Simulation summary

DFT (PBE) gives Nb₂AsP [Imm2, orthorhombic] (ε_biax = +2% in the (001) plane) an E_strained − E_unstrained of 13.41 meV atom⁻¹ and an average in-plane stress (tensile positive) of 6.344 GPa.
r2SCAN meta-GGA gives TiGe [P6₃/mmc, hexagonal] (lattice fixed to that of SnGe) (remark: doubtful) an electronic DOS in a window of about ±0.2 eV centered on the Fermi energy of 0.445 states/eV per atom and a mean Fermi speed of 3.172 10⁵ m/s.
DFT (PBEsol) gives hexagonal close-packed magnesium metal (ε_biax = +1.5% in the (0001) plane) an εzz (z normal to the (0001) plane) of -0.672 %.
PET-MAD-S 1.6 (machine-learned potential) gives MgMoN2 [P63/mmc] a V/N of 10 Å³/atom. As measured, MgMoN2 (P63/mmc) has a volume of 9.68 Å³/atom (298 K, diffraction).
r2SCAN meta-GGA predicts that LuScW₂N₆ [Cm, monoclinic] has an electronic part of the relative permittivity (εel) of 11.52.
r2SCAN+rVV10 gives the (100) surface of orthorhombic GeS [Pnma] a VBM depth below vacuum (semi-local functional) of 4.96 eV and a surface semi-local DFT electron affinity (EA) of 3.67 eV. In the lab, GeS (Pnma) shows a surface electron affinity of 4.11 eV (photoemission ionisation energy minus band gap). In the lab, GeS (orthorhombic layered, Pnma) shows a surface ionisation energy of 5.74 eV (XPS).
r2SCAN+rVV10 gives Ra2PI [R-3m] a ΔHf of -1.6 eV/atom.
r2SCAN with independent particles and HSE06's gap, where absorption reaches 1 per μm predicts that LuGaS₂ [R3m, rhombohedral] (remark: by direct transitions alone, 1.27 eV above the indirect gap) has a threshold energy hν for an absorption coefficient of 1 per micron of 2.98 eV.
PBEsol+DMFT at 600 K gives tetragonal BaCoS₂ (double counting: following, kelvin: 600) a smaller of the magnetic-ion shares of the valence and conduction band edge states in DMFT, taken as 0 when no gap exists or a wide band sets it of 49 %.
r2SCAN+rVV10 predicts that aluminium arsenate (AlAsO₄) [I-4, tetragonal] has a total magnetic moment per atom of 0.0 μ_B/atom.
PW91 predicts that TiS [Fm-3m] has an electronic DOS in a window of about ±0.2 eV centered on the Fermi energy of 1.047 states/eV per atom and a mean Fermi speed of 5.242 10⁵ m/s.
DFT (PBEsol) predicts that Heusler Ru₂FeSn has a V/N of 15 Å³/atom. Experiment gives it a volume of 14.91 Å³/atom (diffraction).
r2SCAN meta-GGA gives β-calcium pentafluoroaluminate a theoretical density of 2.99 g/cm³, a decomposition energy ΔEd (compound minus competing phases) of 7 meV atom⁻¹ and a cohesive energy per atom of 5.46 eV/atom.
r2SCAN meta-GGA predicts that Na2FeO4 [Fd-3m] has a V/N of 12 Å³/atom.
GW (G0W0@PBE) predicts that altaite (lead(II) telluride) (ε_biax = +1.5% in the (001) plane) has a calculated energy band gap of 1.1 eV. Measurements on unstrained PbTe (cubic, Fm-3m) find a band gap of 0.31 eV (298 K).
r2SCAN meta-GGA gives tetralithium orthosilicate (Li₄SiO₄) [I-42m, tetragonal] a theoretical density of 2.41 g/cm³, a decomposition energy ΔEd (compound minus competing phases) of 48 meV atom⁻¹ and a cohesive energy per atom of 4.99 eV/atom. Experiment gives Li4SiO4 (pseudohexagonal) a density of 2.326 g/cm³.
PET-OMAD-S (machine-learned potential) predicts that CdMgSe2 [R3m] has a bulk elastic modulus of 49 GPa.
PET-OMat-S (machine-learned potential) predicts that CdMgSSe [P3m1, trigonal] has a V/N of 26 Å³/atom.
r2SCAN meta-GGA predicts that BaLaFe₈ [P-3m1, trigonal] has a V/N of 19 Å³/atom.
r2SCAN+rVV10 predicts that CsRbLi₆S₄ [Cm, monoclinic] has a ΔHf of -1.4 eV/atom.
DFT-LDA predicts that TiHfCN [P4/mmm, tetragonal] has a V/N of 11 Å³/atom.
DFT (PBEsol) predicts that iridium (Ir) (ε_biax = -1.5% in the (001) plane) has a V/N of 14 Å³/atom. As measured, unstrained Ir (Fm-3m) has a volume of 14.15 Å³/atom (diffraction).
HSE06+D3 gives ZrSnSe₃ [R3m, rhombohedral] a calculated energy band gap of 0.0 eV. Experiment gives ZrSnSe3 (orthorhombic needle-like phase, Pnma) a band gap of 1.0 eV (single crystal, 300 K, spectroscopic ellipsometry).
HSE06 hybrid DFT gives La₂NCl₃ [Ibam, orthorhombic] a calculated energy band gap of 4.6 eV.
PW91 gives a two-dimensional (2D) nanosheet of aluminum trichloride (AlCl₃) a lowest zone-center optical phonon frequency (negative if imaginary) of 106.7 1/cm.
r2SCAN meta-GGA gives CaPt₃Ge₂ [P6/mmm, hexagonal] a total magnetic moment per atom of 0.0 μ_B/atom.
BLYP gives CrB-type vanadium monoboride an electronic DOS in a window of about ±0.2 eV centered on the Fermi energy of 0.327 states/eV per atom and a mean Fermi speed of 3.656 10⁵ m/s.
GW (G0W0@PBEsol) gives boron nitride (BN) [F-43m, cubic] (P = 12 GPa) a calculated direct band gap of 11.24 eV. In the lab, BN (hexagonal (layered), P63/mmc) shows a smallest direct gap of 6.42 eV (film, 300 K, photocurrent excitation spectroscopy).
MS2 predicts that Mg₂ZnO₃ [I4/mmm, tetragonal] (ε_biax = +1.5% in the (001) plane) has a hole conductivity effective mass (directional harmonic mean) of 0.862 mₑ.
vdW-DF-C09 predicts that Ti₂NbCN₂ [I4/mmm, tetragonal] (lattice fixed to that of Ti₂HfCN₂) has a calculated energy band gap of 0.0 eV.
DFT (PBE) gives GaAl₂PSb₂ [Cm, monoclinic] an average electron effective mass of 0.22 mₑ.
PBE+SOC gives palladium (Pd) an electronic DOS in a window of about ±0.2 eV centered on the Fermi energy of 2.062 states/eV per atom and a mean Fermi speed of 2.885 10⁵ m/s.